1T-ZrTe2
functional: LDA
volume per atom: 28 Å^3/atom

Sc8C4S2IBr in Pmm2
functional: r²SCAN
volume per atom: 17 Å^3/atom

Nb2MoAu in P4/mmm
functional: r²SCAN
volume per atom: 17 Å^3/atom

NbB3 in C2/c
functional: r²SCAN
volume per atom: 9 Å^3/atom

MgZn2SeTe2 in P3m1
functional: PET-OMAD-S (machine-learned potential)
volume per atom: 28 Å^3/atom

Sr6PdP in C2/m
functional: r2SCAN+rVV10
volume per atom: 44 Å^3/atom

B2 NiTi
functional: PET-MAD-S 1.6 (machine-learned potential)
volume per atom: 13 Å^3/atom
measured: NiTi (P21/m): volume 13.70 Å³/atom (diffraction)

La2CdSi2 in C2/m
functional: r²SCAN
volume per atom: 25 Å^3/atom

Ca2Pd2AgAu5 in P4/mbm
functional: r²SCAN
volume per atom: 19 Å^3/atom

Co4Al3Ge in P4/mmm
functional: HISS
remark: doubtful
volume per atom: 12 Å^3/atom

KNaFeSi4O10 in P-1
functional: r2SCAN+U
volume per atom: 14 Å^3/atom
measured: volume 13.80 Å³/atom (diffraction)

Mn2Ga3 in P4/m, spins alternating (001) planes
functional: GGA-PBEsol
volume per atom: 14 Å^3/atom

Ba2Nd2Co4O11 in P2/m
functional: r2SCAN+U
volume per atom: 13 Å^3/atom
measured: Ba2Nd2Co4O11 (Pmmm): volume 12.16 Å³/atom (diffraction)

ScGaGe in Cmmm
functional: r²SCAN
volume per atom: 18 Å^3/atom

Ti2Ru3As2 in R3m
functional: r²SCAN
volume per atom: 15 Å^3/atom

TaOF3 in Cmcm
functional: r2SCAN+rVV10
volume per atom: 13 Å^3/atom